Simulation summary

VFe (Pm$\bar{3}$m) by DFT (r2SCAN) => bulk modulus B 108 GPa [measured: bulk modulus 176 GPa (ultrasonic pulse-echo)]
CaSbAsO$_6$ (P$\bar{3}$1c) by hybrid DFT (HSE06) => electronic part of the relative permittivity (ε$_{el}$) 3.25, refractive index 1.80, birefringence Δn 0.179, reflectance R (hν < E$_g$) 0.082, clamped-ion polarisability 11.5 Å³ per formula unit
La$_3$Y$_4$Ag (P4/mmm) by DFT (r2SCAN) => ε″ (interband, 3 eV) 11, ε″ (interband, 5 eV) 3.8
Y$_3$RuO$_7$ (C222$_1$), (011) face, top layer O, then 2 O by DFT (r2SCAN) => magnetization integrated within the sphere around each topmost Ru atom 1.42 Bohr magnetons
Ta4Nb4NiPd3 (I4mm), at 3 GPa by DFT (r2SCAN) => atomic volume 16.3 Å³/atom
SrInAl (C2/m) by DFT (r2SCAN) => Sr 4d PDOS at E$_F$ (states/eV/Sr atom) 0.24, In 5s PDOS at E$_F$ (states/eV/In atom) 0.055, In 5p PDOS at E$_F$ (states/eV/In atom) 0.16, Al 3p PDOS at E$_F$ (states/eV/Al atom) 0.19
SrSbO2F (P21/m) by DFT (r2SCAN) => pressure coefficient of the band gap dE_g/dP -161 meV/GPa, calculated slope of E$_g$ versus the natural logarithm of volume 4.87 eV, calculated slope of the minimum direct gap vs. ln(V/V$_0$) -0.17 eV, bulk modulus B 30.3 GPa
KCoTaSe$_3$ (P2$_1$/m) by DFT (r2SCAN) => density of states at the Fermi energy including spin-orbit interaction 0.14 per eV per atom
SiC$_3$O$_8$ (C2) by DFT (LDA) => atomic volume 8.3 Å³/atom
Ba$_3$CrSb$_2$O$_9$ (P$\bar{3}$m1) by r²SCAN+U => EFG V$_{zz}$ (Cr) -0.68 ×10²¹ V/m², Cr quadrupolar asymmetry parameter η$_Q$ 0.00, magnitude of the Cr quadrupole coupling constant 2.48 MHz, highest-frequency Cr NQR line 1.24 MHz, EFG V$_{zz}$ (Sb) -1.32 ×10²¹ V/m², Sb quadrupolar asymmetry parameter η$_Q$ 0.00
MoS1.879Te0.121 (R3m), random alloy by hybrid DFT (HSE06) => calculated VBM–CBM gap 1.45 eV
AuSn$_2$Sb$_3$ (Cm), Cm configuration by PET-OMat-S (machine-learned potential) => S-wave velocity of the polycrystalline material 1.365 km s⁻¹, θ$_D$ from elastic constants 139.8 K
Zr$_2$TaC$_3$ (I4/mmm) by DFT (r2SCAN) => EFG V$_{zz}$ (Zr) 2.62 ×10²¹ V/m², Zr quadrupolar asymmetry parameter η$_Q$ 0.00, magnitude of the Zr quadrupole coupling constant 11.1 MHz, highest-frequency Zr NQR line 3.34 MHz, EFG V$_{zz}$ (Ta) -21.0 ×10²¹ V/m², Ta quadrupolar asymmetry parameter η$_Q$ 0.00
sodium ruthenium fluoride NaRuF6 (R-3, rhombohedral) by DFT (r2SCAN) (remark: without LO-TO splitting) => ω$_{max}$(Γ) 659 cm⁻¹
Ti5Nb3C2N6 (Pm), neutral Nb vacancy (next to 1 C and 5 N), 32-atom cell by DFT (r2SCAN) => electronic DOS in a window of about ±0.4 eV centered on the Fermi energy 0.356 states/eV per atom
BeZnGe2As4 (I-42m), Sm on Zn's site by hybrid DFT (HSE06) (remark: 4f levels left out) => trap level E$_t$ − E$_v$ (+/0) 0.45 eV, trap depth E$_c$ − E$_t$ (+/0) 0.01 eV